Calculated properties

With r²SCAN+rVV10, we obtain for Cs2Cu2SeS in Amm2 a splitting of the top two valence bands of 0.24 eV.

Calculations on a KBiS2 (10-14) (R-3m)/Ge (110) (Fd-3m) stack with r²SCAN+rVV10 with HSE06 band edges yield a valence band discontinuity ΔEv (positive if higher in the film) of -1.24 eV.

Calculations on tetragonal Ti-Rh-Pd compound Ti2RhPd in P4/mmm, no. 123 with r²SCAN yield an average on-site plus induced spin moment μs per Ti of 0.60 μ_B.

With r²SCAN, we obtain for orthorhombic Sc-Rh-Ga compound ScRh3Ga2 in Cmmm, no. 65 a heat of formation of -0.91 eV atom⁻¹.

With HSE06, we obtain for chalcopyrite CuGaS2 in I-42d (temperature: 300) a lattice thermal conductivity along the most conductive direction at room temperature from the Boltzmann transport equation with HSE06 of 10.15 W/(m·K), a κL,avg (300 K, isotopically pure, BTE, HSE06) of 9.47 W/(m·K), a relative weight of the four-phonon channel in the scattering of phonons that carry heat, from HSE06-based Boltzmann transport at room temperature of 13.7 %, a thermal-conductivity-weighted median phonon mean free path at room temperature from HSE06 BTE calculations of 190.8 nm, an a-axis lattice thermal conductivity at room temperature (BTE, HSE06) of 9.05 W/(m·K) and a κ_lat along the b axis at room temperature from the phonon Boltzmann equation in HSE06 of 9.05 W/(m·K). In the lab, it shows a thermal conductivity of 9.3 W/(m K) (295 K).

Calculations on tetragonal ordered In0.25Ga0.75N in I-42m, no. 121 (temperature: 300) with r²SCAN yield a κL along c at room temperature (r2SCAN-BTE) of 81.87 W/(m·K). When In0.25Ga0.75N (alloy, P63mc) is measured, the thermal conductivity is 2.8 W/(m K) (film, 608 nm, 295 K, time-domain thermoreflectance).

Calculations on Co substituting for Ni (site 1 of 2) in Ni3AgAl4 in P4/mmm (1 in 12) with GAM yield a density of states within about 0.4 eV of the Fermi energy of 0.401 states/eV per atom.

With r²SCAN+SOC, we obtain for tetragonal Fe-Co-Ir compound Fe4Co3Ir in P4/mmm, no. 123 a spin magnetization μ₀M of 2.28 T.

With r²SCAN+U, we obtain for orthorhombic manganese rhodium oxide MnRhO4 in Cmmm, no. 65 an optical absorption per unit volume of a small spherical particle in water between 400 and 700 nm of 11 μm²/μm³ and an optical absorption per unit volume of a small spherical particle in water between 700 and 1350 nm of 3.2 μm²/μm³.

Calculations on NbPtSi in Pnma with r²SCAN yield a g(EF) of 0.49 per eV per atom.

With evGW@r²SCAN, we obtain for tetragonal silver mercury aluminum selenide AgHg2AlSe4 in I-42m, no. 121 a theoretical lowest direct bandgap of 0.964 eV.

With r²SCAN+rVV10, we obtain for triclinic C16H17NO3S2 in P-1, no. 2 an effective electron mass at 2° to the a direction of 1.1 m_e and an electron effective mass at 13° from the normal to the ac plane of 5.5 m_e.

With MACE-MPA-0 (machine-learned potential), we obtain for hexagonal Sc-Zr-Zn compound ScZrZn6 in P-6m2, no. 187 a mean atomic volume of 16.6 Å³ per atom.

Calculations on hexagonal yttrium nickel arsenide YNiAs in P-6m2, no. 187 with BEEF-vdW yield a mean atomic volume of 18.6 Å³ per atom.

With r²SCAN, we obtain for triclinic ordered CaZr0.25Ti0.75SiO5 in P-1, no. 2 a Zr-site Vzz of -12.4 ×10²¹ V/m², a η of the EFG at Zr of 0.44, a size of the Zr NMR quadrupolar coupling CQ of 52.8 MHz and a highest zero-field quadrupole resonance frequency of the Zr nuclei of 15.3 MHz.

Calculations on Cs4Bi2CuCl12 in C2/m with r²SCAN+rVV10 yield an electron mass parallel to the b-axis of 2.2 m_e, an effective electron mass at 2° to the [101] direction of 4.0 m_e and an effective electron mass at 2° to the [10−1] direction of 43 m_e.

Calculations on a Pt (111) coating on Al2O3 (0001) (corundum type) with r²SCAN+rVV10 with HSE06 band edges yield an electron injection barrier of 6.22 eV.

With r²SCAN, we obtain for orthorhombic magnesium tin oxide MgSn2O3 in Pnma, no. 62 an E_hull of 101 meV per atom, a cohesive energy per atom of 4.62 eV atom⁻¹, a theoretical density of 5.47 g/cc and a ΔHf (incl. SOC) of -1.823 eV atom⁻¹.

With r²SCAN, we obtain for tetragonal zirconium telluride Zr3Te in I-4, no. 82 a shear modulus μ of 43 GPa and a Young's modulus of 114 GPa.

Calculations on a fluorine dopant on an oxygen site in rhombohedral MgSn(BO3)2 in R-3, no. 148 with r²SCAN with HSE06 band edges yield a ZPL (h⁺ capture at q = 0) of 4.61 eV, a relaxation energy E_rel (hole capture, initial charge 0) of 1.57 eV, an average phonon energy ⟨ħω⟩ for hole trapping at a defect of charge 0 of 73 meV, a HR factor S, lower limit (h⁺ capture, charge state 0) of 21.5, a classical barrier for nonradiative hole capture in charge state 0 of 1.46 eV and an emission peak energy for radiative hole capture in charge state 0 of 3.03 eV.

With r²SCAN+rVV10, we obtain for MgCu2 (110) (Fd-3m) on a KDyS2 (10-14) (R-3m) substrate (remark: this method failed a lab check: work of separation) a separation work of 1.10 J m⁻².

With r²SCAN+rVV10, we obtain for tetragonal niobium lead telluride Nb6PbTe in P4/nmm, no. 129 a mean atomic volume of 20.9 Å³ per atom.

Calculations on monoclinic CrTiSiO5 in C2/c, no. 15 with r²SCAN+U yield a net magnetization of 0.00 μB per atom.

Calculations on tetragonal tungsten nickel germanide WNi9Ge2 in P4/mmm, no. 123 with r²SCAN yield a worst-axis resistivity scaling figure of merit ρ0 × λ of 31.7 ×10⁻¹⁶ Ω m².